Calculated properties

[PET-MAD, harmonic (on a structure that the potential relaxed and DFT didn't)] Zr3AuH2 (P42/mmc), element: H: ratio of the lowest phonon gap's upper edge to its lower (1 if there is no gap) by a learned potential = 3.21, zero-point energy by a learned potential = 85.7 meV per atom, vibrational entropy at 298 K by a learned potential = 176.4 J/(mol K), harmonic heat capacity at 298 K by a learned potential = 103.2 J/(mol K), mean frequency of H's vibrations by a learned potential = 1153 cm⁻¹, root-mean-square displacement of H along one axis at 298 K by a learned potential = 0.154 Å
[a learned potential, harmonic, on a structure that the potential relaxed and DFT didn't] trigonal Cu1 In2 Li1 O4 (P-3m1, trigonal), element: Li: ratio of the lowest phonon gap's upper edge to its lower (1 if there is no gap) by a learned potential = 1.08, zero-point energy by a learned potential = 58.6 meV per atom, vibrational entropy at 298 K by a learned potential = 181.6 J/(mol K), mean frequency of Li's vibrations by a learned potential = 240 cm⁻¹, root-mean-square displacement of Li along one axis at 298 K by a learned potential = 0.258 Å
[a learned potential, harmonic, on a structure that the potential relaxed and DFT didn't] K2Al2As2O7 (P-3m1): ratio of the lowest phonon gap's upper edge to its lower (1 if there is no gap) by a learned potential = 1.09, zero-point energy by a learned potential = 71.4 meV per atom, vibrational entropy at 298 K by a learned potential = 276 J/(mol K)
[a learned potential, harmonic, on a structure that the potential relaxed and DFT didn't] rhombohedral sodium lanthanum oxide (NaLaO2) (R-3m, rhombohedral): ratio of the lowest phonon gap's upper edge to its lower (1 if there is no gap) by a learned potential = 1, zero-point energy by a learned potential = 43.8 meV per atom, vibrational entropy at 298 K by a learned potential = 109.6 J/(mol K)
[a learned potential, harmonic, on a structure that the potential relaxed and DFT didn't] monoclinic As4 O15 V3 (Cm, monoclinic): ratio of the lowest phonon gap's upper edge to its lower (1 if there is no gap) by a learned potential = 1.04, zero-point energy by a learned potential = 81.4 meV per atom, vibrational entropy at 298 K by a learned potential = 378 J/(mol K)
[PET-MAD, harmonic (on a structure that the potential relaxed and DFT didn't)] V2O5 (Cc): ratio of the lowest phonon gap's upper edge to its lower (1 if there is no gap) by a learned potential = 1.26, zero-point energy by a learned potential = 73.1 meV per atom, vibrational entropy at 298 K by a learned potential = 140.7 J/(mol K), harmonic heat capacity at 298 K by a learned potential = 128.1 J/(mol K); vs experimental value: V2O5 (Pmmn): standard entropy = 31 cal/(mol K) (298 K), heat capacity = 127.6 J/(mol K) (powder, 298 K, drop calorimetry)
[PET-MAD, harmonic (on a structure that the potential relaxed and DFT didn't)] RbAgBi2Se4 (R-3m), element: Ag: ratio of the lowest phonon gap's upper edge to its lower (1 if there is no gap) by a learned potential = 1, zero-point energy by a learned potential = 16.2 meV per atom, vibrational entropy at 298 K by a learned potential = 395.2 J/(mol K), harmonic heat capacity at 298 K by a learned potential = 196.0 J/(mol K), mean frequency of Ag's vibrations by a learned potential = 55 cm⁻¹, root-mean-square displacement of Ag along one axis at 298 K by a learned potential = 0.171 Å
[PET-MAD, harmonic (on a structure that the potential relaxed and DFT didn't)] trigonal Br5 Ca2 Ga1 Se1 (P3m1, trigonal): ratio of the lowest phonon gap's upper edge to its lower (1 if there is no gap) by a learned potential = 1.14, zero-point energy by a learned potential = 24.3 meV per atom, vibrational entropy at 298 K by a learned potential = 374.4 J/(mol K), harmonic heat capacity at 298 K by a learned potential = 215.1 J/(mol K)